Simulation summary

Compound	Symmetry	System	measured	Theory	Remark	Result
LaAcBe2O5	Cc	-	-	DFT-r2SCAN	-	ρ_calc 7.21 g cm⁻³; ΔE vs. competing phases 10 meV atom⁻¹; E_coh per atom 6.59 eV/atom
Y2Rh5Ga4	Fmmm	-	-	DFT-r2SCAN	-	unscreened Drude plasma frequency ħω_p 3.37 eV; lowest unscreened intraband plasma energy over electric-field directions 2.12 eV; lowest bulk plasmon energy 12.64 eV; Q_LSP (−ε′/ε″) at 633 nm 0.20; solar-weighted absorptance of an optically thick sample 39 %; VLT (10 nm film) 29 %
KSrCuH4	P21/m	-	-	DFT-r2SCAN	-	elastic constant C11 49.7 GPa; elastic constant C12 9.3 GPa; elastic constant C13 13.6 GPa; elastic constant C22 46.4 GPa; elastic constant C23 13.7 GPa; elastic constant C33 48.2 GPa
BiScTeO6	P-31c	-	-	DFT-r2SCAN	-	electronic contribution to the dielectric constant 4.72; ionic dielectric constant 24.0; n 2.17; Δn 0.053; sub-bandgap reflectance 0.137; electronic polarizability 16.1 Å³ per formula unit
TiMn7Ni8As8	F-43m	-	-	DFT-r2SCAN	-	volume 15 Å³ per atom
Sn3PO4F3	R3	-	size of the birefringence 0.027 (at 546 nm, polarizing microscope with Berek compensator)	DFT-PBEsol	-	lowest optical phonon frequency at Γ (imaginary shown as negative) 63.82 cm-1; average electronic part of the relative permittivity 3.674; long-wavelength index of refraction (isotropic average) 1.917; birefringence (n_e − n_o) 0.000
C2HAg2ClN2S2	P2_1/c	-	-	r²SCAN+rVV10	-	CBM effective mass 6.80 m_0
Ag2Ta4O11	R-3c	Ta-on-Ag antisite defect	-	r²SCAN with HSE06 band edges	further charges may be stable	photoluminescence linewidth at 300 K for recombination of a valence-band hole with the defect in charge state +3 0.64 eV
K3NdAc2Se6	C2/m	-	-	DFT-HSE06	4f levels left out	calculated electronic band gap 3.0 eV
60.2Ta₂O₅-25Al₂O₃-14.8TiO₂ glass (mol%)	-	-	-	r²SCAN+rVV10	a learned potential made the glass	density d 6.56 g cm⁻³
Ge3(PO4)F3	P1	-	-	DFT-r2SCAN	-	volume 16 Å³ per atom
Ge3Te2Se	P-3m1	holes	-	HSE06 + SOC	-	Seebeck coefficient α for a doping density of 1e+18/cm³ at 300 K 226 uV/K; Seebeck coefficient α for a doping density of 1e+20/cm³ at 300 K 76 uV/K